First-principles data

- KTa$_3$O$_5$F$_6$ (space group P$\bar{6}$2m): r2SCAN meta-GGA (remark: without LO-TO splitting) highest phonon wavenumber at q = 0 (without LO–TO splitting) 894 1/cm
- MgCdAl$_4$O$_8$ (space group F$\bar{4}$3m): DFT (PBE) enthalpy of formation -2.70 eV/atom
- Nb3O2Cl5 (space group Pnnm): r²SCAN+rVV10 theoretical energy gap 1.03 eV
- Na$_2$ScInBr$_6$ (space group C2/m): r²SCAN+rVV10 D$_{calc}$ 3.49 g/cm³, E$_{hull}$ (compound itself excluded from the hull) 64 meV/atom, cohesive energy E$_c$ 3.39 eV/atom
- CsEuTa$_2$O$_7$ (space group P4/mmm): r2SCAN meta-GGA D$_{calc}$ 7.38 g/cm³, E$_{hull}$ (compound itself excluded from the hull) 39 meV/atom, cohesive energy E$_c$ 6.54 eV/atom, D(E$_F$) 0.16 per eV per atom
- NaYS$_2$ (space group R$\bar{3}$m): rev-vdW-DF2 theoretical energy gap 2.28 eV [observed: NaYS2 (R-3m): band gap = 4.01 eV (doped, band edge in photoluminescence excitation)]
- 3C-SiC (space group F-43m), +0.5% biaxial strain in the (001) plane: PBE+D3(BJ) hole eff. mass (directional harmonic avg.) 0.501 m_0, total energy per atom referenced to zero strain 0.706 meV/atom, mean in-plane stress σ$_∥$ (positive = tensile) 2.189 GPa [observed: unstrained SiC (3C, F-43m): hole mass = 0.45 m_e]
- KAlH$_2$F$_2$ (space group Pc): r²SCAN+rVV10 enthalpy of formation -1.95 eV/atom